Measured properties

Experiment gives LiF (Fm-3m, 8 atoms per cell) a cell volume V of 65 Å³.
Experiment gives ThMn12 (I4/mmm, 26 atoms per cell, diffraction) a cell volume V of 378 Å³.